DFT results

Compound  Symmetry  System  Functional  Remark  Result  experiment
Ti6Os2Be  I4/mmm  -  r2SCAN+rVV10  -  net magnetic moment 0.0 μB/atom  -
ZrPt2Si2  I4/mmm  -  LDA  -  volume 16 Å³/atom  -
Ba2AuInO6  #225  -  r2SCAN+rVV10  -  density 8.10 g/cm³; energy above competing phases 58 meV/atom; cohesive energy 4.62 eV/atom  -
A-site-ordered perovskite LaCu3Mn4O12  -  -  HSE06  -  band gap by HSE06 0.00 eV  -
ZrTiNb2N4  #119  -  SCAN  doubtful: it includes the strain energy of another functional's geometry  formation energy -1.5 eV/atom  -
NiTe  #166  free-standing 2D crystal, 2 layers thick  LDA  -  cleavage energy 0.6 J/m2  -
Mg2OsH6  #164  -  r2SCAN  -  net magnetic moment 0.0 μB/atom  -
KLaS2  #166  +4.5% (0001) biaxial strain, out-of-plane dimension fixed  LDA  -  lowest optical phonon at the zone centre (negative if imaginary) 84.36 cm⁻¹  -
Ni3Ti2S2  R-3m  -  r2SCAN  -  volume 13 Å³/atom  -
pyrochlore Bi2Sn2O7  #227  -  PBE  -  mean electron effective mass 0.39 m_e  -
TiRhCoAl  #99  -  r2SCAN  -  resistivity times mean free path, ρλ (in the basal plane) 10.97 10⁻¹⁶ Ω m²; resistivity times mean free path, ρλ (along c) 43.21 10⁻¹⁶ Ω m²  -
hP12-WB2  P63/mmc  (20-23) surface  r2SCAN+rVV10  -  surface energy 2.9 J/m2  -
SrNi2Ge  #166  -  r2SCAN  -  density 6.06 g/cm³; energy above competing phases 1 meV/atom; cohesive energy 4.16 eV/atom; states at Fermi level 0.55 per eV per atom  -
CoNi3Be4  Im-3m  -  r2SCAN  -  resistivity at 300 K of a square wire 8 nm wide in r2SCAN 26.6 μΩ cm  -
berlinite (AlPO4)  P3121  -  r2SCAN+rVV10  -  static dielectric constant 5  static permittivity = 4.6 (single crystal, along a, clamped)
V6SiP  Pm-3  -  PBE  -  net magnetic moment 0.0 μB/atom  -
Ba2ZrTeO6  #160  -  r2SCAN  -  net magnetic moment 0.0 μB/atom  -
rock-salt TiN  Fm-3m  at 6 GPa  GFN1-xTB (tight binding)  -  volume 9 Å³/atom  TiN (Fm-3m) at ambient pressure: volume = 9.51 Å³/atom (diffraction)
TiSSe  P3m1  sheet, 2 layers  PBE+D3(BJ)  doubtful  work function 5.4 eV  -
FeCrO3  #148  -  G₀W₀@HSE06  -  least direct gap within one spin by G0W0 from HSE06 3.16 eV; splitting of the conduction edge between the spins by G0W0 from HSE06 2.12 eV; band gap by G0W0 from HSE06 3.11 eV; splitting of the valence edge between the spins by G0W0 from HSE06 0.97 eV  FeCrO3 (alloy, R-3c): band gap = 1.67 eV (diffuse reflectance at room temperature)
HfSnTe4  -  free-standing 2D crystal  LDA  -  lattice constant a 3.867 Å; lattice constant b 7.063 Å; mean distance to the nearest neighbour 2.851 Å; height between the outermost atoms 3.512 Å; mean distance from Hf to its 6 nearest neighbours 2.838 Å  -
Li3I2Br  #131  -  PBE  -  volume 38 Å³/atom  -
RbSbTe2  C2/c  -  HSE06  -  calculated least direct gap 1.67 eV  -
RbBiSe2  #166  -  PBEsol  doubtful  hole mass (harmonic mean over directions) 0.812 m_e  -